Calculated properties

r²SCAN run on YTaAl4 (F-43m), on the lattice of ScTaAl4 finished: density of states within about 0.2 eV of the Fermi level = 0.267 states/eV per atom
PET-MAD-S 1.6+D3(BJ) (machine-learned potential) run on MgTe (magnesium telluride) (R-3m), two-dimensional crystal, 1 layer finished: cleavage energy = 0.20 J/m2
HSE06 + SOC run on OSiSr3 (Imma) finished: undoped Seebeck coefficient (c, 300 K) = 119 μV/K, undoped Seebeck coefficient (c, 600 K) = 17 μV/K, undoped Seebeck coefficient (c, 900 K) = 8 μV/K
optB88-vdW run on Al5Hf2Ir (C2/m) (remark: doubtful: it includes the strain energy of another functional's geometry) finished: formation energy = -0.37 eV/atom
r2SCAN + SOC run on Sr2Zn2Sb2O (P63/mmc), holes (remark: The undoped crystal's own electrons and holes change the coefficient by 10 μV/K or more up to 10¹⁸ per cm³ at 900 K, and the second set's often at heavier doping and lower temperature too. Those values hang on the gap, and on giving electrons and holes the same relaxation time. r2SCAN usually makes a gap too narrow. HSE06 gives these bands a gap of 0.94 eV) finished: Seebeck coefficient at 900 K (doping 1e+18 per cm³) = 284 μV/K, Seebeck coefficient at 900 K (doping 1e+19 per cm³) = 291 μV/K, Seebeck coefficient at 900 K (doping 1e+20 per cm³) = 138 μV/K
r2SCAN+rVV10 run on beta-InSe (P63/mmc), at 300 K finished: lattice thermal conductivity (a) = 12 W/(m K), lattice thermal conductivity (b) = 12 W/(m K), lattice thermal conductivity (c) = 1.7 W/(m K); vs experiment: InSe (R3m): thermal conductivity = 8.5 W/(m K) (in the basal plane, 295 K, beam-offset time-domain thermoreflectance), thermal conductivity = 0.76 W/(m K) (along c, 295 K, time-domain thermoreflectance)
r²SCAN run on CCa5O11Si2 (P2_1/c) finished: mean Bader basin volume (Ca) = 11.7 Å³, mean Bader basin volume (Si) = 2.8 Å³, mean Bader basin volume (C) = 3.3 Å³, mean Bader basin volume (O) = 15.7 Å³
r²SCAN run on B4Mo5V (P4/m) finished: states at the Fermi level = 0.44 per eV per atom
r²SCAN run on half-Heusler HoNiSb finished: mean Bader charge (Ho) = 1.53 e, mean Bader charge (Ni) = -0.72 e, mean Bader charge (Sb) = -0.80 e
r2SCAN+rVV10 run on C12H16Br2CuN2O3 (P-1) finished: formation energy = -0.28 eV/atom
r2SCAN+rVV10 run on amorphous As22Ge14Se64 (remark: a learned potential made the glass) finished: harmonic heat capacity (500 K) = 0.316 J/(g K), harmonic heat capacity (600 K) = 0.318 J/(g K)
r²SCAN run on TaNiPd2 (I4/mmm) finished: resistivity times mean free path along worst axis = 15.7 ×10⁻¹⁶ Ω m²
r2SCAN+rVV10 run on EuO8Tc2 (P-3m1) finished: reflectance (450 nm) = 13 %, reflectance (550 nm) = 17 %, reflectance (633 nm) = 14 %, reflectance (650 nm) = 13 %
r2SCAN+U run on CdMn2(P2O7)2 (P-1) finished: distance to the next valence band of its spin = 0.07 eV
GFN1-xTB (tight binding) run on In2GaN3 (P-3m1), +2% biaxial strain in the (0001) plane, other dimensions held finished: energy relative to the unstrained cell = 8.503 meV/atom, mean in-plane stress, positive in tension = 4.979 GPa
r2SCAN+rVV10 run on SrTiO3(100) [Pm-3m] covered by Sm2O2Te(102) [I4/mmm] finished: work of separation = 1.77 J/m², shortest distance across = 1.88 Å, interface dipole = -0.655 eV
r²SCAN run on Nb2MnFeRuSi (P21/m) finished: shear modulus = 113 GPa, Young's modulus = 287 GPa
HSE06 run on Cr2DyNdO8 (F222) (remark: 4f levels left out) finished: calculated band gap = 2.05 eV
r2SCAN + SOC run on As3SbSi2Zn2 (C2), conduction-band electrons finished: Seebeck coefficient at 600 K (doping 1e+18 per cm³) = -440 μV/K, Seebeck coefficient at 600 K (doping 1e+19 per cm³) = -270 μV/K, Seebeck coefficient at 600 K (doping 1e+20 per cm³) = -166 μV/K, Seebeck coefficient at 600 K (doping 1e+21 per cm³) = -86 μV/K
HSE06 + SOC run on BiAsTeSe2 (R3m) finished: undoped Seebeck coefficient (a, 300 K) = -277 μV/K, undoped Seebeck coefficient (a, 600 K) = -146 μV/K, undoped Seebeck coefficient (a, 900 K) = -102 μV/K, undoped Seebeck coefficient (c, 300 K) = 91 μV/K, undoped Seebeck coefficient (c, 600 K) = 157 μV/K, undoped Seebeck coefficient (c, 900 K) = 178 μV/K
r2SCAN+U run on CsMo4O28P7 (P-1) finished: formation energy = -2.32 eV/atom
r2SCAN+rVV10 run on As2SeZr (P4mm) finished: wavelength (dip in reflectance) = 540 nm, reflectance (dip in reflectance) = 42 %
r²SCAN run on dhcp cobalt finished: resistivity times mean free path along worst axis = 7.58 ×10⁻¹⁶ Ω m², spin polarisation of current = 59 %
r²SCAN run on Ag2CoLa6Ni (R-3) finished: colour CIELAB (L*) = 79, colour CIELAB (a*) = 0.00, colour CIELAB (b*) = 8, colour CIELAB (C*) = 8